Simulation summary

Task: estimate the r²SCAN+D3(BJ) result for Ga₅AlN₃P₃ (Cm).
Answer: theoretical density 4.589 g/cm^3, mean nearest-neighbor separation 2.047 Å, cell length a 6.066 Å, cell parameter along the b axis 10.51 Å, c-axis lattice parameter 6.140 Å and β (conventional cell) 109.2 °

Task: estimate the r2SCAN meta-GGA result for RbPu(SO4)2 (P2/c).
Answer: shortest S–O distance 1.45 Å, shortest Pu–O distance 2.39 Å and shortest Rb–O distance 2.99 Å

Task: estimate the r²SCAN+rVV10 result for Na3Nd2DyTe6 (C2/m).
Answer: shortest Dy–Te distance 3.09 Å, shortest Nd–Te distance 3.16 Å and shortest Na–Te distance 3.20 Å

Q: What does r²SCAN+rVV10 give for HfCuRbSe₃ (P2₁/m)?
A: The E above hull is 0.0 meV/atom, the atomisation energy per atom is 4.59 eV/atom, the theoretical density is 6.11 g/cm^3 and the formation energy E_f calculated with spin–orbit coupling (SOC) is -1.293 eV/atom.

Q: What does r2SCAN meta-GGA give for Al₃Mn (I4/mmm)?
A: The ε′(633 nm) is 5.6 and the imaginary part of the relative permittivity at 633 nm is 33.

Task: estimate the r2SCAN meta-GGA result for BaEuCu2Se2F2 (P4mm) (-2% biaxial strain in the (001) plane).
Answer: calculated energy band gap 0.34 eV

Task: estimate the HSE06 hybrid DFT result for the (11-1) surface of AgSiF₅ (C2/c) (top layer Ag, then F, from the bulk band edges).
Answer: surface ionisation energy 7.84 eV

Task: estimate the HSE06 hybrid DFT result for In substituting for Ga in Mg3Ru3Ga2B (P31m) (1 in 6) (remark: doubtful: it includes the strain energy of another functional's geometry).
Answer: substitution energy E_sub 1.05 eV

Task: estimate the r2SCAN meta-GGA result for NbPt8 (I4/mmm).
Answer: 450 nm reflectance 67 %, 550 nm reflectance 64 %, 633 nm reflectance 64 % and 650 nm reflectance 65 %

Q: What does r2SCAN meta-GGA give for Zn₈N₈H₁₆ClF₇ (P1)?
A: The theoretical density is 2.76 g/cm^3, the energy relative to the most stable decomposition products is 32 meV/atom and the atomisation energy per atom is 3.34 eV/atom.

Task: estimate the r2SCAN meta-GGA result for Pd₂Ta₃Se (P4/nmm).
Answer: formation energy -0.42 eV/atom

Experimentally, AgCN (R3m) has a formation enthalpy of 146 kJ/mol (298 K, tabulated standard enthalpy).
Task: estimate the rVV10 result for silver cyanide (P6mm) (remark: doubtful: it relaxed to a cell whose proportions differ from the given one's by over 8%).
Answer: formation energy 0.39 eV/atom

Task: estimate the r²SCAN+rVV10 result for GaS₂H (Pna2₁).
Answer: theoretical density 2.99 g/cm^3, energy relative to the most stable decomposition products 11 meV/atom and atomisation energy per atom 3.43 eV/atom

Task: estimate the r2SCAN meta-GGA result for rhombohedral samarium oxyfluoride (temp. 600 K).
Answer: κ_L along a in a single 100 nm grain 3.3 W/(m·K), intragranular κ_lat along the b axis (grain size 100 nm) 3.3 W/(m·K) and c-axis lattice thermal conductivity of a single 100 nm grain 2.2 W/(m·K)

Q: What does HSE06 hybrid DFT give for zinc silicate (Pnma)?
A: The ε_∞ is 3.24, the lowest Γ-point optical vibrational wavenumber is -29 cm-1 and the highest Γ-point phonon frequency including LO–TO splitting is 1044 cm-1.

Q: What does r²SCAN with HSE06 band edges give for a missing selenium atom in Al₂Cu₂Se₃S (C2) (lattice site 2a (0 0.73 0), growth environment most favourable for its incorporation)?
A: The defect formation energy ΔH_D,q (q = +2, E_F = E_V) is 1.28 eV, the defect formation energy ΔH_D,q (q = +1, E_F = E_V) is 2.72 eV, the defect formation energy ΔH_D,q (q = 0, E_F = E_V) is 2.44 eV, the defect formation energy ΔH_D,q (q = -1, E_F = E_V) is 4.15 eV, the defect formation energy ΔH_D,q (q = -2, E_F = E_V) is 6.21 eV and the defect formation energy ΔH_D,q (q = -3, E_F = E_V) is 9.59 eV.

Q: What does r²SCAN+rVV10 give for As₁₀Ge₃₄Se₃₀Te₂₆ glass (remark: a learned potential made the glass)?
A: The optical dielectric constant is 10.8 and the ε_s is 17.3.

Task: estimate the MACE-MPA-0 (machine-learned potential) result for Al₆CuRh (P4/mmm).
Answer: elastic stiffness c44 32.59 GPa, ν (Hill average) 0.363, aggregate compressional wave velocity V_P 5.913 km s⁻¹, polycrystalline transverse sound velocity 2.744 km s⁻¹ and elastic Debye temperature θ_D 376.9 K

Measurements on S (S7) find a density of 2.09 g/cm³.
Task: estimate the rev-vdW-DF2 result for S (C2221).
Answer: cell length a 5.156 Å, cell parameter along the b axis 8.182 Å, c-axis lattice parameter 4.574 Å, theoretical density 2.207 g/cm^3, mean nearest-neighbor separation 1.970 Å and average nearest-neighbor distance around S (CN = 2) 2.110 Å

Task: estimate the DFT (PBEsol) result for ordered Mo₀.₄W₀.₆N (P-6m2).
Answer: average volume per atom 10.0 Å³ per atom

Q: What does r2SCAN meta-GGA give for ordered In₀.₅Ga₀.₅N (I-42d)?
A: The E above hull is 33 meV/atom, the atomisation energy per atom is 4.05 eV/atom and the theoretical density is 6.62 g/cm^3.

Q: What does r2SCAN meta-GGA give for Cu₂Rh₂La₃Si₄ (Immm)?
A: The C11 is 206 GPa, the C12 is 74.8 GPa, the C13 is 66.6 GPa, the C22 is 175 GPa, the C23 is 80.4 GPa and the C33 is 186 GPa.

Task: estimate the HSE06 hybrid DFT result for VSnTlF₆ (P1).
Answer: highest V on-site moment magnitude within atom-centered spheres 1.49 μ_B

When Sb2O5 (C2/c) is measured, the formation enthalpy is -230 kcal/mol (298 K).
Q: What does vdW-DF-cx give for antimony pentoxide (C2/c)?
A: The formation energy is -1.31 eV/atom.